r²SCAN gives HfTiN$_2$ in I4$_1$/amd a quadrupole coupling size (Ti) of 4.75 MHz, a highest NQR line (Ti) of 1.02 MHz, a field gradient Vzz (N) of 1.13 ×10²¹ V/m², a field gradient's asymmetry (N) of 0.80, a quadrupole coupling size (N) of 0.559 MHz and a highest NQR line (N) of 0.531 MHz.
r²SCAN+rVV10 predicts that Cs2ReO3Cl3 in Pnma has a nearest neighbours (Re–O) of 1.72 Å, a nearest neighbours (Re–Cl) of 2.51 Å and a nearest neighbours (Cs–O) of 3.06 Å.
HSE06 gives Bi$_4$HgS$_7$ in Cm a calculated least direct gap of 1.50 eV, a calculated band gap with spin-orbit coupling of 0.81 eV and a calculated least direct gap with spin-orbit coupling of 0.83 eV.
HSE06+BSE predicts that anatase TiO$_2$ has a binding energy of the lowest direct exciton of 0.326 eV, an energy of the lowest bright exciton of 3.632 eV and a refractive index at 589 nm with excitons of 2.559. In the lab, it shows a refractive index of 2.5612 (anatase, at 589.3 nm). In the lab, TiO2 (I41/amd) shows an exciton binding of 0.18 eV (for the direct exciton, relative to the direct gap, at 20 K, by photoemission and ellipsometry, on an n-doped single crystal).
r²SCAN+rVV10 gives Y6Si2SbTe3 in C2/m an elastic constant (C11) of 145 GPa, an elastic constant (C12) of 22.7 GPa, an elastic constant (C13) of 28.3 GPa, an elastic constant (C22) of 123 GPa, an elastic constant (C23) of 56.3 GPa and an elastic constant (C33) of 115 GPa.
r²SCAN predicts that V$_4$Ru$_4$Pt$_5$ in I4/m has a sizes of spin moments (with spin-orbit coupling, V) of 0.99 μB, a sizes of spin moments (with spin-orbit coupling, Ru) of 0.38 μB and a net spin moment (with spin-orbit coupling) of 2.76 μB per formula unit.
AM05 predicts that chalcopyrite ZnGeP2 in I-42d (-0.5% biaxial strain in the (001) plane) has an energy relative to the unstrained cell of 0.463 meV/atom and a mean in-plane stress, positive in tension of -0.673 GPa.
r²SCAN+rVV10 shifted to the HSE06 gap predicts that C$_4$H$_{14}$F$_4$N$_2$Si in P2$_1$/c has a refractive index at long wavelengths of 1.49, an electronic permittivity of 2.22, a refractive index at 589 nm of 1.50, a birefringence at long wavelengths of 0.010, a birefringence at 589 nm of 0.010 and a Abbe number of 93.
r²SCAN gives K$_6$PaO$_6$ in R-3 a net spin moment (with spin-orbit coupling) of 0.58 μB per formula unit.
r²SCAN+rVV10 gives C$_{15}$H$_{14}$BrNO$_4$ in P1 an elastic constant (C11) of 18.5 GPa, an elastic constant (C12) of 11.3 GPa, an elastic constant (C13) of 9.2 GPa, an elastic constant (C22) of 26.3 GPa, an elastic constant (C23) of 9.8 GPa and an elastic constant (C33) of 19.2 GPa.
r²SCAN+U predicts that CaLaCrWO$_6$ (10-1) in Pc (top layer half a plane of O, then 2 O, O, CaLaCrW, O and 2 O, from the bulk band edges) has a surface ionization energy of 4.48 eV.
HSE06+SOC gives mobile holes (h⁺) in Rb$_3$NaBe$_2$F$_8$ in P-3m1 (remark: The holes are so heavy that they may hop rather than move in bands, which the calculation assumes) a highest power factor over relaxation time (300 K) of 7.3 ×10¹⁰ W/(m K² s), a highest power factor over relaxation time (600 K) of 7.0 ×10¹⁰ W/(m K² s) and a highest power factor over relaxation time (900 K) of 6.6 ×10¹⁰ W/(m K² s).
r²SCAN+U gives BaGa3Cr9O19 in P63mc a volume of 10.5 Å³ per atom.
r²SCAN predicts that Ti2RhPt9 in P4/mmm has a states at Fermi level with spin-orbit coupling of 0.90 per eV per atom and a cohesive energy with spin-orbit coupling of 5.68 eV/atom.
r²SCAN+rVV10 predicts that BaSr2Eu2Cl10 in I4/mmm has a calculated band gap of 1.37 eV.
r²SCAN gives the (10-11) surface of Sc4C in P-3m1 (ending in Sc over Sc and C) an outer atoms move out from slab middle (Sc) of -0.23 Å.